Computed values

rMS-RPBEl gives the La-Cu-Al-Ga compound LaCuAl2Ga (I4mm) ((001) in-plane biaxial strain of -3%) a mean atomic volume of 18.8 A^3/atom.
r2SCAN gives CsVN2 (Fd-3m) a mean atomic volume of 18.0 A^3/atom.
SCAN gives ordered MgSe0.2Te0.8 (I-4m2) a mean atomic volume of 31.9 A^3/atom.
r2SCAN gives RbLiCdF6 (rubidium lithium cadmium fluoride) (P312) a mean atomic volume of 16.9 A^3/atom.
r2SCAN predicts that the Ca-Zn-Al compound CaZn2Al4 (Cmmm) has a mean atomic volume of 18.2 A^3/atom.
r2SCAN gives RbVN2 (rubidium vanadium nitride) (I-42d) a mean atomic volume of 17.1 A^3/atom.
r2SCAN+rVV10 gives NaTlCd2Te4 (sodium thallium cadmium telluride) (I-42m) a mean atomic volume of 36.7 A^3/atom.
r2SCAN gives the Y-Ni-Ir compound Y6NiIr5 (Cmmm) a mean atomic volume of 19.9 A^3/atom.
r2SCAN gives Cs3LaNb2O8 (P-3m1) a mean atomic volume of 21.6 A^3/atom.
r2SCAN+rVV10 gives Sc2HfS5 (scandium hafnium sulfide) (C2/m) a mean atomic volume of 22.0 A^3/atom.
r2SCAN+U+rVV10 predicts that CsMnFeCl6 (cesium manganese iron chloride) (P312) has a mean atomic volume of 30.5 A^3/atom.
r2SCAN+rVV10 predicts that CsCdAsS3 (P21/c) has a mean atomic volume of 29.4 A^3/atom. Experimentally, it has a volume of 29.41 Å³/atom (296 K, diffraction).
r2SCAN predicts that the Hf-Fe-Zn compound Hf5Fe4Zn (P4/mmm) has a mean atomic volume of 16.0 A^3/atom.
r2SCAN predicts that ordered CaSnAs0.5P0.5 (P4mm) has a mean atomic volume of 26.4 A^3/atom.
PET-OMat-S (machine-learned potential) predicts that In3AlN3Sb (Cm) has a mean atomic volume of 18.2 A^3/atom.
r2SCAN gives La2Fe2Si2B (C2/m) a mean atomic volume of 18.6 A^3/atom.